First-principles data

DFT-r2SCAN predicts that hexagonal Zn2CuSr2Sb3 (P63/mmc) (under 0.5 GPa pressure) has a lattice parameter along the a axis of 4.508 Å, a c of 24.19 Å, a D_calc of 5.733 g/cc, an average nearest-neighbor distance ⟨dNN⟩ of 2.834 Å, a shortest bond length from Zn to its first coordination sphere of 2.703 Å and a d_max from Zn to its first coordination shell of 2.780 Å.
DFT-PBEsol predicts that tetragonal CuNiCo5 (I4mm) has a lattice parameter along the a axis of 2.448 Å, a c of 24.61 Å, a D_calc of 9.388 g/cc and an average nearest-neighbor distance ⟨dNN⟩ of 2.434 Å.
rVV10 gives C20H8N2S4 (P21) a lattice parameter along the a axis of 12.77 Å, a lattice constant b of 4.111 Å, a c of 15.33 Å, a D_calc of 1.673 g/cc, an average nearest-neighbor distance ⟨dNN⟩ of 1.284 Å and an interaxial angle β in the conventional cell of 93.84 deg. As measured, it has a = 12.581 Å (single crystal, 298 K, single-crystal X-ray diffraction, on the paper's own axes).
DFT-r2SCAN gives cubic In12Mn (Im-3) (under 2 GPa pressure) a lattice parameter along the a axis of 8.551 Å, a D_calc of 7.609 g/cc, an average nearest-neighbor distance ⟨dNN⟩ of 3.083 Å, a shortest bond length from In to its first coordination sphere of 3.083 Å, a d_max from In to its first coordination shell of 3.267 Å and a ΔV/V of -4.144 %.
DFT-r2SCAN predicts that the point defect Li_Zn (site 6 of 6) in monoclinic Zn3S2Se (Pm) (1-in-12 replacement) has a lattice parameter along the a axis of 6.755 Å, a lattice constant b of 3.829 Å, a c of 9.519 Å, a ⟨d⟩ from the doped site to its 4 NNs of 2.392 Å and a volumetric strain based on volume per atom of -0.289 %.
DFT-r2SCAN gives monoclinic AgRhP2O8 (C2/m) (biaxially strained by +2% in the (001) plane) a lattice parameter along the a axis of 8.127 Å, a lattice constant b of 5.312 Å, a c of 6.832 Å, a D_calc of 4.522 g/cc, an average nearest-neighbor distance ⟨dNN⟩ of 1.617 Å and a shortest bond length from O to its first coordination sphere of 1.505 Å.